Simulation summary

Within r²SCAN+rVV10, lithium cerium selenide (Li$_4$Ce$_3$Se$_8$) in No. 166 is found to have a calculated E$_{gap}$ of 0.9 eV. C$_2$F$_4$O$_4$S in No. 14 was studied in evGW0 from r²SCAN, where its lowest direct quasiparticle bandgap at the evGW₀ level equals 11.98 eV. intermetallic BaZn$_2$Bi$_2$ in No. 139 was studied in GGA-PBEsol, where its electronic DOS in a window of about ±0.4 eV centered on the Fermi energy equals 0.267 states/eV per atom. RbI(100)/hexagonal BN(0001) was studied in r²SCAN+rVV10, where its separation work equals 0.23 J/m^2, its closest atomic contact across the interface equals 3.50 Å and its interface dipole equals 0.28 eV. Within MGGAC, the (110) surface of intermetallic Sc$_3$HfCu$_2$ in No. 99 (4.5-Å-thick slab) is found to have an electronic DOS in a window of about ±0.2 eV centered on the Fermi energy of 0.723 states/eV per atom, a spin polarisation in the vicinity of the Fermi level of 11.69 % and a largest local spin magnetic moment μ$_{spin}$ of 0.115 μ_B. Within r²SCAN, GdAu2Zn3 in P6/mmm is found to have a Drude plasma frequency of 5.21 eV, an rms band velocity at the Fermi level of 6.79 ×10⁵ m/s, an electrical resistivity times electron MFP of 14.2 ×10⁻¹⁶ Ω m², a minimum plasma frequency of 4.60 eV, a plasma frequency along the direction where it is highest of 6.26 eV and a product of resistivity and electron mean free path along the most favourable axis of 11.1 ×10⁻¹⁶ Ω m². Within r²SCAN, intermetallic LaY$_2$Ag in No. 99 is found to have a worst-axis resistivity scaling figure of merit ρ$_0$ × λ of 127 ×10⁻¹⁶ Ω m². Within r²SCAN, ScZrAgIn in F-43m is found to have a net magnetic moment μ of 0.3 μB/atom. Within r²SCAN, CaH$_6$KN$_3$ in No. 14 is found to have a first-order pressure coefficient of the electronic gap of 236 meV/GPa, a calculated band-gap deformation potential dE_g/d ln V of -3.59 eV, a calculated hydrostatic deformation potential of the lowest direct gap (dE/d ln V) of -3.64 eV and a K of 15.2 GPa. CuSb(PO4)2 in P21/m was studied in r²SCAN shifted to the HSE06 gap, where its E$_{onset}$ (direct absorption, α = 10/μm) equals 1.06 eV. Measurements on YO2 (P21/c) find a volume of 17.16 Å³/atom (diffraction). yttrium oxide (YO$_2$) in No. 136 was studied in GGA-PBEsol, where its V/N equals 15 Å³ per atom. Ra2CaPaO6 in C2/m was studied in r²SCAN, where its magnetization equals 0.067 T and its Fermi-level spin polarization equals -99 %. Within r²SCAN, PtZnIn in F-43m is found to have a real part of the relative permittivity at 633 nm of -19 and an Im(ε) at 633 nm of 7.5. Within r²SCAN, corrected for spin-orbit coupling, BrSSb in No. 62 is found to have a ΔH$_f$ of -0.5 eV/atom. Within r²SCAN+rVV10 shifted to the HSE06 gap, Rb2PtTe2 in Immm is found to have a calculated absorption onset energy minus bandgap of 0.77 eV, an E$_{onset}$ (direct absorption, α = 10/μm) of 2.72 eV, an optical absorption coefficient for vertical transitions at a wavelength of 589 nm of 0.00 per μm and a maximum theoretical PV efficiency for a 0.5-micrometer-thick absorber (direct absorption only) of 8.6 %. barium yttrium niobium chloride (BaYNb$_6$Cl$_{18}$) in No. 146 was studied in r²SCAN, where its ΔH$_f$ equals -1.8 eV/atom.